DFT results

YB6 (Pm-3m), at 7.5 GPa by PBE => mean density of states in a window of roughly ±0.2 eV centred on EF 0.117 states/eV per atom
In₆As₅Sb (P3m1), substitutional cadmium on the indium site (site 2 of 6), Cd doping level: 16.7% by r2SCANh (remark: doubtful) => cell spin magnetic moment 0.250 μ_B, maximum local spin moment 0.122 μ_B
ScIrAs (P4/nmm) by r2SCAN+rVV10 => crystal density 9.69 g/cm^3, atomization energy per atom 5.97 eV per atom, total density of states (TDOS) at EF 0.51 per eV per atom
Y₃H₂S₂ (R3̄m) by r²SCAN => crystal density 4.62 g/cm^3, energy relative to competing phases 15 meV/atom, atomization energy per atom 4.93 eV per atom, total density of states (TDOS) at EF 0.31 per eV per atom
Sr₂CaNpN₄ (Fmm2) by r²SCAN => crystal density 6.44 g/cm^3, atomization energy per atom 4.88 eV per atom
LiFeO₂ (P2₁) by r2SCAN+U => energy advantage of parallel spin alignment over the best alternative arrangement -262 meV per magnetic atom
Eu2BeGe3 (P6/mmm) by r²SCAN => average volume per atom 21 Å³/atom
LaYBr₂ (P3̄m1) by r2SCAN+rVV10 => heat of formation -1.4 eV per atom
LiSrGaN₂ (P2/m) by r2SCAN+rVV10 => crystal density 4.98 g/cm^3, energy relative to competing phases 50 meV/atom, atomization energy per atom 4.00 eV per atom; vs observed: LiSrGaN2 (monoclinic): density 4.914 g/cm³ (173 K, calculated from X-ray cell)
ordered AlP₀.₇₅As₀.₂₅ (R3m), substitutional tellurium on the phosphorus site (site 2 of 3), 1 out of 12 by LDA => theoretical energy gap between occupied and unoccupied states 0.000 eV
ReP₂ (P6₃/mmc) by PBEsol => average volume per atom 15 Å³/atom
NaLi₂N (R3̄m) by r²SCAN => average volume per atom 12 Å³/atom; vs observed: NaLi2N (Cmmm): volume 13.53 Å³/atom (diffraction)